We ran HSE06 on BaO<sub>6</sub>TeZr (space group No. 188) and found that its calculated band gap is 4.35 eV.
We ran r2SCAN on BeMgO<sub>2</sub> (space group No. 33) and found that its bulk modulus is 167 GPa.
When YbSc3 (space group Pm-3m) is calculated with r2SCAN, the volume is 27.2 Å³ per atom.
We ran r2SCAN on delafossite copper indium oxide (temperature: 300) and found that its lattice thermal conductivity in its best direction at 300 K by the Boltzmann equation in r2SCAN is 37.09 W/(m K), its lattice thermal conductivity in its worst direction at 300 K by the Boltzmann equation in r2SCAN is 26.21 W/(m K), its ratio of the best direction's lattice thermal conductivity to the worst's at 300 K by the Boltzmann equation in r2SCAN is 1.41, its mean lattice thermal conductivity with one isotope of each element at 300 K by the Boltzmann equation in r2SCAN is 30.58 W/(m K), its mean width of the phonons, as a share of their frequency, at 300 K by the Boltzmann equation in r2SCAN is 1.1 % and its share of the lattice thermal conductivity that is tunnelling between modes at 300 K by the Boltzmann equation in r2SCAN is 0.0 %.
When CrGaMn<sub>2</sub> (space group No. 225) is calculated with PBEsol, the density is 8.47 g/cm³ and the states at Fermi level is 0.78 per eV per atom.
When antifluorite dilithium selenide (space group No. 225) (+0.5% biaxial strain in the (001) plane) is calculated with PBE+SOC, the mean electron effective mass is 0.46 electron masses.
When Al<sub>2</sub>GaN<sub>3</sub> (space group No. 156) is calculated with r²SCAN+SOC, the calculated smallest direct gap is 3.508 eV. As measured, Al2GaN3 (alloy, P63mc) has a band gap of 4.87 eV (film, optical transmittance and reflectance).
When Ag3Cl2Br (space group I4/mmm) is calculated with PBEsol, the hole mass (harmonic mean over directions) is 0.504 m_e, the shear modulus (Hill average) is 8.86 GPa, the Young's modulus (Hill average) is 25.22 GPa, the elastic constant C11 is 65.03 GPa and the elastic constant C12 is 54.17 GPa.